Values from experiment

[measured] CsCd4As3 (P4/mmm, Z = 1, 200 K, diffraction): cell volume V = 218.3 Å³
[measured] CuH2C2BrN (P-1, Z = 2, 120 K, diffraction): cell volume V = 194.5 Å³
[measured] Tl2NiF4 (K2MgF4 type, I4/mmm, 14 atoms per cell): cell volume V = 233.7 Å³
[measured] Eu6Sb6S17 (P212121, 116 atoms per cell, 193 K, diffraction): cell volume V = 2852 Å³